{"formula": "IrAgCu₂", "sg": "I4̄m2, No. 119", "xc": "GGA-PBEsol", "resistivity ρ at 300 K [μΩ cm]": 28}
{"formula": "B2 TiRu", "sg": "Pm-3m", "xc": "r²SCAN", "resistivity ρ at 300 K [μΩ cm]": 5}
{"formula": "LaRu2Ge2", "sg": "I4/mmm", "xc": "GGA-PBEsol", "resistivity ρ at 300 K [μΩ cm]": 18}
{"formula": "WB₂", "sg": "Pmmn, No. 59", "experiment": "WB2 (P63/mmc): resistivity 23.49 μΩ cm (polycrystal, 295 K, four-point probe)", "xc": "GGA-PBEsol", "resistivity ρ at 300 K [μΩ cm]": 9}
{"formula": "bcc Ta", "experiment": "resistivity 13.1 μΩ cm (bcc)", "xc": "GGA-PBEsol", "resistivity ρ at 300 K [μΩ cm]": 12}
{"formula": "LaIr₂Ge₂", "sg": "I4/mmm, No. 139", "xc": "GGA-PBEsol", "resistivity ρ at 300 K [μΩ cm]": 20}
{"formula": "B11 TiAg", "sg": "P4/nmm, No. 129", "xc": "GGA-PBEsol", "resistivity ρ at 300 K [μΩ cm]": 10}
{"formula": "Zr2N", "sg": "I41/amd", "xc": "GGA-PBEsol", "resistivity ρ at 300 K [μΩ cm]": 36}
{"formula": "Nb₂SnC MAX phase", "sg": "P6₃/mmc, No. 194", "experiment": "resistivity 57.7 μΩ cm (211 MAX phase, 300 K)", "xc": "GGA-PBEsol", "resistivity ρ at 300 K [μΩ cm]": 15}
{"formula": "CrB-type NbB", "case": "+1.12% shear strain between [010] and [001]", "experiment": "unstrained NbB (CrB type, Cmcm): resistivity 64.5 μΩ cm (ceramic, hot-pressed)", "xc": "GGA-PBEsol", "resistivity ρ at 300 K [μΩ cm]": 9}
{"formula": "CeCoSi", "sg": "P6̄2m, No. 189", "xc": "r²SCAN", "resistivity ρ at 300 K [μΩ cm]": 94}
{"formula": "B2 CoAl", "case": "+2.25% biaxial strain in the (111) plane", "experiment": "unstrained CoAl (Pm-3m): resistivity 16.6 μΩ cm", "xc": "GGA-PBEsol", "resistivity ρ at 300 K [μΩ cm]": 4}
{"formula": "γ-MoC", "case": "+1.5% uniaxial strain along [11-20]", "experiment": "unstrained MoC (fcc, Fm-3m): resistivity 49 μΩ cm", "xc": "r²SCAN", "resistivity ρ at 300 K [μΩ cm]": 9}
{"formula": "YCdSn", "sg": "I4/mmm, No. 139", "xc": "GGA-PBEsol", "resistivity ρ at 300 K [μΩ cm]": 16}
{"formula": "α-Pt₂Si", "case": "+1.5% biaxial strain in the (001) plane", "experiment": "Pt2Si (I4/mmm): resistivity 35.2 μΩ cm (film, 295 K, four-point probe)", "xc": "GGA-PBEsol", "resistivity ρ at 300 K [μΩ cm]": 5}
{"formula": "Cu", "sg": "Fm-3m", "case": "+0.75% biaxial strain in the (001) plane", "experiment": "unstrained Cu (fcc, Fm-3m): resistivity 1.69 μΩ cm (298 K)", "xc": "GGA-PBEsol", "resistivity ρ at 300 K [μΩ cm]": 2}
{"formula": "B2 ZrRu", "sg": "Pm-3m", "xc": "r²SCAN", "resistivity ρ at 300 K [μΩ cm]": 6}
{"formula": "HfZnAl₂", "sg": "P4/mmm, No. 123", "xc": "GGA-PBEsol", "resistivity ρ at 300 K [μΩ cm]": 6}
{"formula": "B2 ScAg", "sg": "Pm-3m", "case": "+3% uniaxial strain along [001], other dimensions held", "xc": "r²SCAN", "resistivity ρ at 300 K [μΩ cm]": 21}
{"formula": "NiAs-type PdSb", "case": "+2% biaxial strain in the (0001) plane", "xc": "GGA-PBEsol", "resistivity ρ at 300 K [μΩ cm]": 16}
{"formula": "Pt", "sg": "Fm-3m", "experiment": "resistivity 10.6 μΩ cm (face-centered cubic)", "xc": "r²SCAN", "resistivity ρ at 300 K [μΩ cm]": 11}
{"formula": "HfCu₂", "sg": "I4/mmm, No. 139", "xc": "GGA-PBEsol", "resistivity ρ at 300 K [μΩ cm]": 35}
{"formula": "PdTe₂", "sg": "P3̄m1, No. 164", "case": "-3% uniaxial strain along [11-20]", "experiment": "unstrained PdTe2 (P-3m1): resistivity 23 μΩ cm (single crystal, 295 K, electrical transport)", "xc": "GGA-PBEsol", "resistivity ρ at 300 K [μΩ cm]": 17}
{"formula": "SrCu₂", "sg": "P6/mmm, No. 191", "xc": "r²SCAN", "resistivity ρ at 300 K [μΩ cm]": 8}